crystal & space group & method & result & experiment \\
\hline
Hf3NbO8 & Pmm2 & DFT-PBE & unit-cell edge length a 3.587 Å; b lattice parameter 7.162 Å; c-axis lattice parameter 5.199 Å & - \\
AuCu3-type LuPt₃ & - & DFT (r2SCAN) & wavenumber of the lowest-lying optical phonon at the Brillouin zone centre (negative if imaginary) 117.2 1/cm; electron-phonon mass enhancement parameter λ 0.316; electron mean free path λ (300 K) 10.38 nm & - \\
FeMoO₆Sr₂ & Fm3̄m & DFT (r2SCAN) & mass density 5.72 g/cm3; energy relative to competing phases -4 meV/atom; cohesive energy (E_coh) 5.68 eV/atom; density of states at the Fermi level 0.16 per eV per atom & FeMoO6Sr2 (double perovskite, P4/mmm): density 5714 kg/m³ \\
AlInPSb & Pmm2 & B3LYP & computed bandgap 1.19 eV & - \\
KI & Fm-3m & r2SCAN+rVV10 & pressure coefficient of the mean refractive index 31.30 10⁻³ per GPa; maximum stress-optic coefficient 8.36 per TPa; maximum acousto-optic figure of merit M2 for longitudinal waves 18.4 10⁻¹⁵ s³/kg; max. Brillouin FOM (n⁷p²/ρv) 185.2 10⁻⁹ m² s/kg & - \\
AlFeLiSi & F4̄3m & DFT (r2SCAN) & ω_max(Γ) without LO-TO splitting 492 1/cm; lowest optic-mode frequency ω_opt,min 247 1/cm; RMS phonon frequency 313 1/cm & - \\
ThNi4In & F-43m & DFT (r2SCAN) & mass density 10.69 g/cm3; energy relative to competing phases 37 meV/atom; cohesive energy (E_coh) 4.81 eV/atom; density of states at the Fermi level 0.79 per eV per atom & - \\
gamma-BrCu & - & DFT-PBEsol & longitudinal wave velocity of the polycrystalline aggregate 3.603 km s⁻¹; polycrystalline shear wave velocity 1.501 km s⁻¹; Debye temperature from elastic constants 180.9 K & longitudinal speed of sound 3.33 km/s (single crystal, low temperature, resonant Brillouin scattering), Debye temperature 163 K (from elastic constants, from the elastic constants measured by Hanson et al.) \\